At the r²SCAN+rVV10 level, hexagonal Zr(0001) deposited on antifluorite Ir2P(100) shows a work of separation per unit area of 6.40 J/m², a minimum distance across the interface d_min of 2.59 Å and a contact potential of -0.749 eV.
At the PBEsol+U level, MnGa2O4 (Fd-3m) shows a static dielectric constant κ of 11.
According to WC, half-Heusler VCoGe has a shear modulus (VRH average) of 97.66 GPa, a VRH-averaged elastic modulus E of 251.7 GPa, a total-energy difference E − E_P4/nmm of -347.1 meV atom⁻¹, a Poisson's ratio (Hill) of 0.288 and an isotropic aggregate V_P of 6.661 km s⁻¹.
According to r²SCAN with HSE06 band edges, V vacancy in Sr2VN3 (C2/c) (remark: further charges may be stable) has an E_ZPL (electron capture, initial charge +3) of 1.33 eV, a reorganization energy for electron capture by the q = +3 defect of 0.41 eV, an average phonon energy for electron capture in charge state +3 of 81 meV, a Huang–Rhys factor (lower bound) for electron capture in the +3 charge state of 5.0, a classical electron capture barrier for charge state +3 of 0.53 eV and a PL peak position for radiative electron capture by the +3 charge state of 0.92 eV.
According to r²SCAN+rVV10 shifted to the HSE06 gap, Rb3TlBr4 (I4/mmm) has a refractive index perpendicular to the c axis at 589 nm of 1.81 and an index of refraction along c at a wavelength of 589 nm of 1.79.
At the HSE06 level, RhIrSe6 (P-1) shows a calculated minimum direct band gap of 0.60 eV, a bandgap calculated with spin–orbit coupling (SOC) of 0.46 eV and a calculated lowest direct bandgap including spin-orbit interaction of 0.60 eV.
According to r²SCAN, RbLiSeO4 (P63) has an elastic constant C11 of 47.8 GPa, an elastic constant C12 of 25.8 GPa, an elastic constant C13 of 22.4 GPa, an elastic constant C33 of 74.6 GPa and an elastic constant C44 of 21.6 GPa.
At the r²SCAN level, Sc4Ir3Zn (R-3m) shows a first-neighbor distance r(Sc–Ir) of 2.77 Å and a first-neighbor distance r(Sc–Zn) of 2.81 Å.
At the r²SCAN level, CdSnZn2Te4 (C2/m) (+2% biaxial strain in the (010) plane) shows a minimum optical phonon frequency ω_min at the Γ point (imaginary modes negative) of -47.96 cm⁻¹.
At the r²SCAN+U level, MgGaVO4 (P4122) shows an elastic constant C11 of 348 GPa, an elastic constant C12 of 98.6 GPa, an elastic constant C13 of 140 GPa, an elastic constant C33 of 287 GPa, an elastic constant C44 of 103 GPa and an elastic constant C66 of 74.4 GPa.
At the r²SCAN+rVV10 level, δ-NbN(100) deposited on fcc Pb(100) shows a work of separation per unit area of 1.02 J/m², a minimum distance across the interface d_min of 2.60 Å and a contact potential of -0.902 eV.
According to WC, LaPdCuZn (R3m) (-1.5% biaxial strain in the (0001) plane, other dimensions held) has a density of states within about 0.2 eV of the Fermi energy of 0.609 states/eV per atom and a mean Fermi velocity ⟨v_F⟩ of 4.903 10⁵ m/s.
According to HSE06, In2Al4P3As3 (P3m1) has a minimum optical phonon frequency ω_min at the Γ point (imaginary modes negative) of 38.51 cm⁻¹.
According to r²SCAN, Y2Rh2Sb (Immm) has a shear modulus μ of 35.2 GPa, a Young's modulus of elasticity of 96.1 GPa, a Poisson's coefficient ν of 0.36, a D_calc of 7.95 g/cm³, a hydrostatic bulk modulus of 117 GPa and an elastic anisotropy index Aᵁ of 1.9.
At the r²SCAN level, BaC4O4 (I4/mcm) shows an atomic volume of 14 Å³/atom. When it is measured, the volume is 13.94 Å³/atom (diffraction).
At the r²SCAN level, Ca2MgMnSe4 (P2/m) shows an elastic constant C46 of 1.7 GPa.
At the r²SCAN+D4 level, the (100) surface of B5N4P (I-4) (12.1 Å film) shows a calculated E_g of 0.9 eV.
At the PBEsol level, Fe3Al2Ge (P-3m1) (on the lattice of Fe3Al2Si) shows a density of states within about 0.2 eV of the Fermi energy of 0.902 states/eV per atom, a spin polarisation in the vicinity of the Fermi level of -37.96 %, a largest single-site spin moment (m_max) of 0.365 μ_B, a magnetocrystalline anisotropy energy E_MCA (positive favors an easy axis) of 0.001 meV atom⁻¹, a magnetocrystalline anisotropy energy density (positive for an easy axis) of 0.010 MJ/m³ and an orbital magnetic moment μ_L of the most magnetic species of 0.018 μ_B.
According to r²SCAN, wolframite-type GaTaO4 (P2/c) has an atomic volume of 11 Å³/atom.
According to r²SCAN, the α-Fe6Ga5(0 0 1) surface (outermost layer Fe, subsurface Ga and, on the other side, outermost layer 2 Ga, subsurface 2 Fe) has a surface energy averaged over both terminations of 1.62 J/m² and a mean direction-averaged surface stress (tensile positive) of 1.2 N/m.
According to r²SCAN, BiScO3 (P21/c) has a calculated derivative of the smallest direct gap with respect to ln V of 2.16 eV and a hydrostatic bulk modulus of 80.2 GPa.
At the HSE06 with spin-orbit coupling where it matters, at 300 K level, CdIn2GeN4 (I-42m) shows a density of states effective mass of holes calculated with the HSE06 hybrid functional of 1.19 m0.
According to r²SCAN, La3Au9In2 (Immm) (remark: metallic, and in good metals electrons carry most of the heat) has a K/μ of 6.12, a longitudinal wave speed c_L of 3.09 km s⁻¹, a v_t of 1.13 km s⁻¹, an average sound velocity of 1.28 km s⁻¹, a T_D of 135 K and a κ_min of 0.37 W m-1 K-1.
At the r²SCAN level, Si substituting for B (site 1 of 2) in MnB4O7 (Cmcm) (1 in 16) shows a unit-cell edge length a of 10.96 Å, a lattice parameter b of 6.708 Å, a lattice constant c of 5.266 Å, an average bond length at the dopant site (4 nearest neighbors) of 1.633 Å and a relative change in mean atomic volume of 3.002 %.